Calculated properties

r2SCAN+rVV10 predicts that Cl8HgRb3Tl3 in No. 166 has an energy separation ΔE to the next valence band of 0.00 eV.
r2SCAN+U predicts that NiO6ScTe in No. 102 (remark: may be too low, without LO-TO splitting) has a maximum phonon frequency of 763 cm-1.
r2SCAN+rVV10 with HSE06 band edges predicts that CaZrO3(010)/cubic GeTe(110) has a valence-band offset (film minus the substrate) of -3.73 eV and a conduction-band offset (film minus the substrate) of 1.62 eV.
r2SCAN meta-GGA predicts that In6Sc5Y in No. 71 has a density of states at the Fermi level of 0.56 per eV per atom.
r2SCAN meta-GGA gives HfInIrNi in No. 216 a density of states at the Fermi level with spin-orbit coupling of 0.27 per eV per atom.
r2SCAN with HSE06 band edges gives an Y5Ge3/AlGaAs2(001) Schottky junction (remark: this method failed its lab check) a Schottky barrier to the conduction band of 0.39 eV and a Schottky barrier to the valence band of 1.35 eV.
r2SCAN meta-GGA predicts that BiInF6 in R-3 has a minimum In–F interatomic distance of 2.08 angstrom and a minimum Bi–F interatomic distance of 2.27 angstrom.
HSE06 hybrid DFT predicts that ScSb in P63/mmc (started as NiAs type) has a near-Fermi-level density of states (DOS, window half-width ≈ 0.2 eV) of 0.145 states/eV per atom, a shear modulus (VRH average) of 43.77 GPa, a VRH-averaged elastic modulus E of 109.0 GPa, an energy difference ΔE vs. the rock salt (B1) structure of -2.87 meV atom⁻¹, a VRH Poisson's ratio of 0.245 and a polycrystalline longitudinal sound velocity of 4.917 km/s.
rVV10 gives C3H3BrN2S3 in No. 11 a directionally averaged hole effective mass (harmonic mean) of 2.381 m_e.
r2SCAN meta-GGA predicts that AlLaMg11 in No. 12 has a mean Bader atomic volume of lanthanum of 29.7 Å³, a mean Bader atomic volume of magnesium of 14.9 Å³ and a mean Bader atomic volume of aluminum of 67.7 Å³.
r2SCAN+U predicts that CaF5Ni in No. 15 has an E(VB) − E(VB−1) in the spin channel of the valence-band maximum of 0.40 eV.
DFT (PBEsol) gives Sc2Te4Y in No. 12 (remark: without LO-TO splitting) a highest Γ-point phonon frequency of 254 cm-1.
r2SCAN meta-GGA predicts that Ni with H in solid solution (600 K) has a Gibbs energy of GB segregation of -0.286 eV, a minimum segregation energy of -0.306 eV and a change in crystal volume due to one solute atom of 2.16 Å³.
r2SCAN+rVV10 predicts that the (100) surface plane of C14H14CuN4O8 in No. 2 (outermost layer H (out of OH), subsurface half a layer of H, half a layer of C, C, half a layer of H, half a layer of H, N, N, half a layer of C, C, C, half a layer of H, H, O (out of OH) and CO) has an outward relaxation of surface H atoms relative to the slab center of -0.18 angstrom.
r2SCAN meta-GGA gives the (100) surface plane of GdLuO3 in No. 62 (outermost layer 2 O, subsurface GdO, from the bulk band edges) a valence band maximum below the vacuum level of 5.64 eV.
r2SCAN meta-GGA gives Ge13Ru4Y3 in No. 223 a number of electrons in occupied 4p states per Ge atom of 2.6 and a centre of gravity of the occupied Ge 4p states with respect to the Fermi energy of -3.31 eV.
r2SCAN+D3(BJ) gives Al2CaS4 in No. 166 a calculated lowest direct band-gap energy E_dir of 2.287 eV. As measured, Al2CaS4 (Fddd) has a band gap of 4.83 eV (single crystal, 13 K, optical absorption).
DFT-LDA predicts that ordered Cd0.75Hg0.25S0.25Te0.75 in No. 160 has a mean atomic volume of 31.2 Å³/atom.
r2SCAN meta-GGA gives In3Sc2Zn3 in No. 187 an E_f of -0.29 eV per atom.
PET-OMAD-S (machine-learned potential) gives the (100) surface plane of CaH4KRb in No. 107 (8.8 Å slab) a surface energy γ of 0.28 J/m2.
r2SCAN meta-GGA gives Co8RhS8 in No. 225 a modulus of rigidity of 71.1 GPa, an E of 177 GPa, a transverse contraction ratio of 0.25, a density ρ of 5.81 g/cc, a modulus of hydrostatic compression of 116 GPa and a universal anisotropy factor A_U of 0.19.
r2SCAN+rVV10 gives Ca6RuSb2 in No. 189 a largest sphere-integrated spin magnetisation of 0.59 μB.
r2SCAN meta-GGA predicts that Pd8Si2Sn in No. 12 has a ⟨ε_2^inter⟩ (800–2500 nm) of 27.
r2SCAN meta-GGA gives NdNi2In in Pmma a λ_ep of 0.30, a partial λ of the lowest three phonon branches relative to λ_tot of 25 %, a superconducting transition temperature neglecting 4f magnetic moments of 0.00 K, a superconducting critical temperature T_c in anisotropic theory with 4f magnetism ignored of 0.00 K, an electronic specific heat coefficient γ including electron-phonon enhancement of 6.1 mJ/(K² mol of formula units) and a DOS at E_F summed over both spin channels of 0.50 per eV per atom.